Computed values

* CrTiSbO6 [P42nm, no. 102]: r2SCAN meta-GGA ρ 5.49 g/cc, energy relative to the most stable decomposition products 5 meV per atom, cohesive energy 5.49 eV per atom
* Ba2LuSbO6 [Fm-3m]: r2SCAN, with polar phonons by Feynman's polaron large-polaron mass m_pol (electrons) 0.538 m₀, hole large-polaron effective mass 10.187 m₀
* Nb2WCN2 [P-6m2]: GGA-PBEsol computed Eg 0.0 eV
* VSnSe2S2 [P-3m1, no. 164], periodic 4/4 multilayer: PBE+D3(BJ) formation energy from the elements -0.5 eV per atom
* AgTh3AsO5 [P4/nmm, no. 129]: r2SCAN meta-GGA ρ 9.88 g/cc, energy relative to the most stable decomposition products 2 meV per atom, cohesive energy 7.11 eV per atom
* Ta3Ni4Be2Si2 [Immm, no. 71]: GGA-PBE atomic volume 13 A^3/atom
* FeTcO3 [Cc, no. 9]: r2SCAN+U+rVV10 computed Eg^dir 1.09 eV
* ordered Ga0.25Al0.75N [P3m1, no. 156]: GGA-PBE atomic volume 11 A^3/atom
* SOCl3 [P1, no. 1]: r2SCAN meta-GGA ρ 1.80 g/cc, energy relative to the most stable decomposition products 32 meV per atom, cohesive energy 2.45 eV per atom
* B2NP [P-4m2, no. 115], uniaxial strain ∥ [001]: +1.5%: B3LYP computed Eg 2.3 eV
* Mo3Ni [Pm-3m]: GGA-PBEsol room-temperature resistivity 11 micro-ohm cm
* AgO2 [P42/mmc]: r2SCAN meta-GGA formation energy from the elements 0.1 eV per atom
* La6IrIn2 [P-62m, no. 189]: GGA-PBEsol atomic volume 30 A^3/atom
* γ′-Fe3NiN: GGA-PBE largest atomic magnetic moment 2.21 Bohr magnetons, net magnetization 1.73 T, abs((N_↑ − N_↓)/(N_↑ + N_↓)) at EF 60 %, E(lowest non-FM order) − E(FM) 75 meV per magnetic atom; vs experiment: saturation moment per atom 1.43 μB (powder)
* YAlN2 [P3m1, no. 156], under an applied pressure of 6 GPa: GGA-PBEsol frequency of the lowest Γ-point optical mode (negative values denote imaginary frequencies) 166.0 cm^-1, orientation-averaged phonon thermal conductivity at room temperature 25.25 W m-1 K-1, lattice contribution to the thermal conductivity normal to the c axis at room temperature 27.38 W m-1 K-1, κph ∥ c at room temperature 20.98 W m-1 K-1, κl,avg (300 K, no isotope scattering) 25.25 W m-1 K-1
* silicon carbide (SiC) [Iba2, no. 45]: r2SCAN meta-GGA formation energy from the elements 0.4 eV per atom; vs experiment: SiC (phase not stated): formation enthalpy -65.3 kJ/mol (298 K)
* W4Mo3 [I4/mmm, no. 139], neutral missing tungsten atom (V_W) (next to 4 Mo and 4 W), 35-atom supercell: r2SCAN+SOC electronic density of states near the Fermi level (within about 0.4 eV) 0.502 states/eV per atom
* thallium(I) oxalate (Tl2C2O4) [P21/c, no. 14]: r2SCAN+rVV10 ρ 6.76 g/cc, energy relative to the most stable decomposition products 39 meV per atom, cohesive energy 5.09 eV per atom
* CoNiAl2 [P4/mmm, no. 123], (1 1 0) surface, 6.1-Å-thick slab: DFT-LDA net spin moment 0.0 μB/atom
* FeGeF6 [R-3, no. 148]: r2SCAN meta-GGA ρ 4.14 g/cc, energy relative to the most stable decomposition products -41 meV per atom, cohesive energy 4.29 eV per atom
* CrB-type nickel monoboride, ε_biax = -2.4% in the (100) plane: GGA-PBEsol longest B–X distance (X = first-shell neighbor) 1.752 Å, strain perpendicular to the (100) plane 2.845 %
* Hf4Al3 [P6/mmm, no. 191]: r2SCAN meta-GGA formation energy from the elements -0.4 eV per atom
* CrThS3 [Pnma]: GGA-PBEsol atomic volume 19 A^3/atom
* Cs2Au2P2S6 [C2/m, no. 12]: r2SCAN+rVV10 formation energy from the elements -0.7 eV per atom
* CdIn3Sb4 [P-43m, no. 215]: r2SCAN+rVV10 formation energy from the elements -0.1 eV per atom
* ordered Cs0.75Li0.25Pb [Cmcm, no. 63]: r2SCAN meta-GGA ρ 5.39 g/cc, energy relative to the most stable decomposition products 43 meV per atom, cohesive energy 2.23 eV per atom
* BaLaFeO4 [I4mm, no. 107]: r2SCAN meta-GGA atomic volume 15 A^3/atom
* CsTiBr3 [P63/mmc, no. 194]: GGA-PBE atomic volume 34 A^3/atom; vs experiment: volume 32.27 Å³/atom (diffraction)
* Pb3O2(TeO3) [Cmc21, no. 36]: HSE06 hybrid DFT computed Eg^dir 3.42 eV
* Hf2BeZnB [Amm2, no. 38]: r2SCAN meta-GGA ρ 10.61 g/cc, energy relative to the most stable decomposition products 8 meV per atom, cohesive energy 5.34 eV per atom, density of states at the Fermi energy 0.32 per eV per atom
* MgScAlO4 [R3m]: HSE06 hybrid DFT computed Eg^dir 6.13 eV, ρ 3.54 g/cc, energy relative to the most stable decomposition products 53 meV per atom
* ThMnSbN [P4/nmm, no. 129]: r2SCAN+rVV10 ρ 8.37 g/cc, energy relative to the most stable decomposition products -101 meV per atom, cohesive energy 5.65 eV per atom